Simulation summary

Calculations on Mg at the Cu position in CuAl3As2Se2 (P-4m2, #115) with HSE06 yield a transition level above valence band (+1/0) of 1.98 eV and a transition level below conduction band (+1/0) of 0.05 eV.

Calculations on KLuAgTe3 (P21/m) with r2SCAN+rVV10 yield an electrons per atom (filled shells, K 3p) of 6.0, a band centre from the Fermi level (filled shells, K 3p) of -13.70 eV, an electrons per atom (filled shells, Ag 4d) of 9.8, a band centre from the Fermi level (filled shells, Ag 4d) of -4.08 eV, an electrons per atom (filled shells, Lu 5d) of 2.0 and an electrons per atom (filled shells, Lu 4f) of 14.

With r2SCAN, we obtain for Rb3LiZn2F9 (P-3m1, #164) a states at the Fermi level of 0.20 per eV per atom.

With PBEsol, we obtain for VAu2 (Immm, #71) a current weighted mean free path at 300 K of 6.0 nm and a size of the currents spin polarisation of 0.0 %.

With r2SCAN, we obtain for AgPdO3 (Cmmm) a colour CIELAB (L*) of 71, a colour CIELAB (a*) of -5, a colour CIELAB (b*) of -1 and a colour CIELAB (C*) of 5.

With r2SCAN, from the Fermi surface, we obtain for Zr2Al4C5 (R-3m) a mean plasma frequency of 2.32 eV.

Calculations on Cu substituting for Ni in Ni2GaO4 (I41/amd) (1 in 8) with r2SCAN+rVV10 (remark: doubtful: it includes the strain energy of another functional's geometry) yield a substitution energy of 1.14 eV.

Calculations on Sn2SiS4 (Cm, #8) with r2SCAN+rVV10 shifted to the HSE06 gap yield a refractive index at long wavelengths of 2.89, an electronic permittivity of 8.35, a refractive index at 589 nm of 3.31, a birefringence at long wavelengths of 0.169, a birefringence at 589 nm of 0.421 and an onset of direct absorption at 1 per μm of 2.41 eV.

Calculations on a (1 0 1)-oriented Cu3MnS4 surface (I-42m, #121) (outermost layer S, subsurface Cu, S and Mn and, on the other side, outermost layer Cu, subsurface S, Cu, S and Mn) with r2SCAN yield a mean surface energy of 0.58 J/m² and a mean tensile surface stress averaged over directions of 0.1 N/m.

Calculations on InAs0.9375Sb0.0625/In0.0625Ga0.9375Sb on InAs(001) with HSE06 + spin-orbit coupling yield an electron barrier from the first layer into the second of 0.845 eV, a hole barrier from the first layer into the second of -0.541 eV, a calculated first layer's gap of 0.212 eV and a calculated second layer's gap of 0.516 eV.

Calculations on Li at the Mg position in beta-magnesium pyrophosphate (C2/m, #12) with r2SCAN with HSE06 band edges (remark: further charges may be stable) yield an emission width at 300 K (electron capture at charge 0) of 0.92 eV.

With full matrix elements in PBEsol, on HSE06's bands, we obtain for germanium disulfide (GeS2) (I-42d, #122) (carriers: electrons) an electron mobility from full matrix elements of 14 cm²/(V s).

With r2SCAN, we obtain for Ca2Pt3Ga4Ge (P-4m2) a resistivity times mean free path along worst axis of 41.6 ×10⁻¹⁶ Ω m².

With rev-vdW-DF2, we obtain for CrMn2Cl6 (C2/m, #12) a net magnetic moment of 1.55 μB per atom.

With HSE06, we obtain for tantalum dioxyfluoride (TaO2F) (P3121, #152) a calculated least direct gap of 4.85 eV. As measured, TaO2F (perovskite-type with empty A site, Pm-3m) has a band gap of 4.1 eV (powder, diffuse reflectance).

With r2SCAN+U, we obtain for ilmenite-type ZnMnO3 a hole mass (in the ab plane) of 2.9 m_e and a hole mass (along c) of 2.8 m_e.